First-principles data

Calculations on Bi2Zr2O7 in Fd-3m with GW (G0W0@r2SCAN) yield a calculated minimum direct band gap of 4.22 eV, a quasiparticle renormalization factor Z at the VBM of 0.76, a Z factor at the conduction band edge of 0.82, a calculated band gap including spin-orbit coupling of 3.65 eV and a calculated Eg^dir (with SOC) of 3.69 eV. Experimentally, Bi2Zr2O7 (defect fluorite, Fm-3m) has a band gap of 2.27 eV (powder, UV-Vis-NIR diffuse reflectance).
Calculations on β-GeS2 in P21/c with SCAN yield a calculated minimum direct band gap of 2.64 eV.
Calculations on Zn4CaTe5 in I-4m2 with HSE06 hybrid DFT yield a calculated minimum direct band gap of 2.17 eV.
With HSE06 hybrid DFT, we obtain for CrSn3(PO4)6 in R3 a calculated minimum direct band gap of 1.64 eV, a calculated band gap including spin-orbit coupling of 1.63 eV and a calculated Eg^dir (with SOC) of 1.63 eV.
Calculations on BiAc2Tl3S6 in C2/m with HSE06 hybrid DFT yield a calculated minimum direct band gap of 2.46 eV, a calculated band gap including spin-orbit coupling of 1.55 eV and a calculated Eg^dir (with SOC) of 2.00 eV.
Calculations on ordered Cs0.5Li0.5GaSeCl2 in P1 with HSE06 hybrid DFT yield a calculated minimum direct band gap of 4.27 eV, a calculated band gap including spin-orbit coupling of 4.15 eV, a density of 3.21 g/cm³ and an energy above the convex hull of competing phases of 25 meV atom⁻¹.
With HSE06 hybrid DFT, we obtain for C10H6Cl2N2S2 in P-1 a calculated minimum direct band gap of 3.24 eV and a calculated band gap including spin-orbit coupling of 3.19 eV.
Calculations on TlTmS2O8 in C2/m with r2SCAN meta-GGA (remark: 4f levels left out) yield a calculated minimum direct band gap of 5.89 eV.
With HSE06 hybrid DFT, we obtain for Bi2MoO4(TeO3)2 in C2/c a calculated minimum direct band gap of 3.50 eV, a calculated band gap including spin-orbit coupling of 3.23 eV and a calculated Eg^dir (with SOC) of 3.32 eV.
With r2SCAN meta-GGA, we obtain for Na3GaS3 in P21/c a calculated minimum direct band gap of 3.59 eV.
With DD-RSH-CAM with spin-orbit coupling, we obtain for argyrodite-type Ag7AsS6 (at the r²SCAN equilibrium geometry) a calculated minimum direct band gap of 1.75 eV.
Calculations on GaCu4La in F-43m with HSE06 hybrid DFT yield a calculated minimum direct band gap of 0.74 eV and a calculated band gap including spin-orbit coupling of 0.28 eV.
Calculations on Al(NO3)(SeO4)·7H2O in P-1 with HSE06 hybrid DFT yield a calculated minimum direct band gap of 5.93 eV and a calculated band gap including spin-orbit coupling of 5.90 eV.
Calculations on SnCdMgF6 in P312 with HSE06 hybrid DFT yield a calculated minimum direct band gap of 4.67 eV, a calculated band gap including spin-orbit coupling of 4.40 eV and a calculated Eg^dir (with SOC) of 4.65 eV.
With HSE06 hybrid DFT, we obtain for AgCuSnTe3 in Cc a calculated minimum direct band gap of 0.23 eV.
Calculations on HgMnBr5 in P-1 with HSE06 hybrid DFT yield a calculated minimum direct band gap of 1.30 eV and a calculated band gap including spin-orbit coupling of 1.06 eV.
With HSE06 hybrid DFT, we obtain for Ru2Ge3 in P-4c2 a calculated minimum direct band gap of 0.78 eV and a calculated band gap including spin-orbit coupling of 0.78 eV. In experiments on it, the band gap is 0.34 eV (tetragonal (high-temperature), high-temperature phase, from resistivity, resistivity vs temperature) and the band gap is 0.34 eV (tetragonal high-temperature phase, high-temperature phase, gap derived from resistivity, resistivity vs temperature).
With HSE06 hybrid DFT, we obtain for C13H11Cl2NO2S in P-1 a calculated minimum direct band gap of 4.31 eV and a calculated band gap including spin-orbit coupling of 4.27 eV.
Calculations on ordered Al2Ge0.5Si0.5As2 in R3m with HSE06 hybrid DFT yield a calculated minimum direct band gap of 1.93 eV, a density of 3.72 g/cm³ and an energy above the convex hull of competing phases of 33 meV atom⁻¹.
Calculations on AlLuO3 in R-3c with HSE06 hybrid DFT yield a calculated minimum direct band gap of 6.97 eV and a calculated band gap including spin-orbit coupling of 6.94 eV.
Calculations on Pb2Cs2Br5F in Amm2 with r2SCAN+rVV10 yield a calculated minimum direct band gap of 2.44 eV and a calculated band gap including spin-orbit coupling of 1.38 eV.
With HSEsol, we obtain for Al2Co3Si3O12 in Ia-3d a calculated minimum direct band gap of 4.85 eV.
With HSE06 hybrid DFT, we obtain for InAc2K3S6 in C2/m a calculated minimum direct band gap of 2.98 eV, a calculated band gap including spin-orbit coupling of 2.90 eV and a calculated Eg^dir (with SOC) of 2.90 eV.
Calculations on C6H15N3OP2 in P-3 with HSE06 hybrid DFT yield a calculated minimum direct band gap of 5.55 eV and a calculated band gap including spin-orbit coupling of 5.53 eV.
With HSE06 hybrid DFT, we obtain for AgKS2O7 in P-1 a calculated minimum direct band gap of 4.96 eV and a calculated band gap including spin-orbit coupling of 4.91 eV.
Calculations on W2UK2O10 in Pnma with HSE06 hybrid DFT yield a calculated minimum direct band gap of 4.08 eV, a calculated band gap including spin-orbit coupling of 3.79 eV and a calculated Eg^dir (with SOC) of 3.85 eV.
Calculations on PuRb2O4 in I4/mmm with r2SCAN meta-GGA yield a calculated minimum direct band gap of 0.73 eV and a calculated band gap including spin-orbit coupling of 0.25 eV.
With HSE06 hybrid DFT, we obtain for TlNiPdF5 in Imma a calculated minimum direct band gap of 2.43 eV and a calculated band gap including spin-orbit coupling of 2.42 eV.
Calculations on argutite (GeO2) with AM05 yield a calculated minimum direct band gap of 1.68 eV. Experimentally, GeO2 (P42/mnm) has a band gap of 4.6 eV (rutile).
With HSE06 hybrid DFT, we obtain for OsBa3NaO6 in R-3c a calculated minimum direct band gap of 2.79 eV.
Calculations on Zr5K4O12 in P-3m1 with HSE06 hybrid DFT yield a calculated minimum direct band gap of 4.64 eV and a calculated band gap including spin-orbit coupling of 4.64 eV.
With HSE06 hybrid DFT, we obtain for C21H16OS in P-1 a calculated minimum direct band gap of 3.51 eV and a calculated band gap including spin-orbit coupling of 3.48 eV.